First-principles data

According to DFT (LDA), perovskite potassium zinc fluoride (Pm-3m) has a C33 of 164 GPa, a C44 of 35.2 GPa and a C66 of 35.2 GPa. Measurements on it find a C44 of 38.1 GPa.

According to r2SCAN+rVV10 shifted to the HSE06 gap, C13H12F3N5 (P-1) has a long-wavelength limit of the optical refractive index n∞ of 1.78, an ε_inf of 3.16, a real refractive index (589 nm) of 1.86, a long-wavelength birefringence of 0.556, a refractive-index anisotropy at 589 nm of 0.706 and an energy at which direct absorption first reaches 1 per micrometre of 3.53 eV.

At the r2SCAN+rVV10 level, LiAgGa2 (P4/mmm) shows a total magnetic moment per atom of 0.00 Bohr magnetons per atom.

At the DFT-HSE06 level, Cs2IrF6 (P-3m1) shows a computed energy band gap of 2.19 eV.

At the DFT-r2SCAN level, CaMgAuGa (Cmc2_1) shows a C_abs/V of a small sphere in water (400–700 nm) of 16 μm²/μm³ and a C_abs/V of a small sphere in water (700–1350 nm) of 6.3 μm²/μm³.

At the r2SCAN with spin-orbit coupling level, SrCaAu2As2 (Pnnm) shows a band gap calculated with r2SCAN including spin-orbit coupling of 0.00 eV.

According to DFT-r2SCAN, MgMnIr4Ga2 (P4/mmm) has a Ga 4p orbital occupancy per atom of 2.5 and a centre of gravity of the occupied Ga 4p states with respect to the Fermi energy of -4.58 eV.

At the DFT-r2SCAN level, LaPdIn5 (P4/mmm) shows a principal component of the electric field gradient at the lanthanum site of 0.45 ×10²¹ V/m², a ηQ(La) of 0.00, a magnitude of CQ(La) of 2.23 MHz, a highest NQR transition frequency for La of 0.478 MHz, a principal component of the electric field gradient at the palladium site of -1.27 ×10²¹ V/m² and a ηQ(Pd) of 0.00.

At the DFT-HSE06 level, F-43m ZnTe(100) on F-43m CuI(100), fit 2 (remark: not checked against measurements) shows a valence band lineup (ZnTe measured from CuI) of -0.47 eV and a conduction band lineup (ZnTe measured from CuI) of -0.97 eV.

According to DFT-PBEsol, Ba2Lu2O5 (P4/mmm) (+3% biaxial strain in the (001) plane) has a minimum optical phonon frequency ω_min at the Γ point (imaginary modes negative) of -33.57 cm-1, an orientationally averaged electronic relative permittivity εr,∞ of 4.441, a zero-frequency electronic refractive index (directional average) of 2.107 and a birefringence n∥ − n⊥ relative to the optic axis of 0.042.

At the r2SCANh level, spinel zirconium(IV) nitride shows a computed energy band gap of 1.58 eV. In the lab, Zr3N4 (cubic (c-Zr3N4), I-43d) shows a band gap of 1.6 eV.

According to r2SCAN+D3(BJ)-ATM+SOC, the (100) BaZn3Ga surface (I4mm) (9.0 Å thick) (remark: doubtful) has an electronic DOS in a window of about ±0.2 eV centered on the Fermi energy of 0.552 states/eV per atom.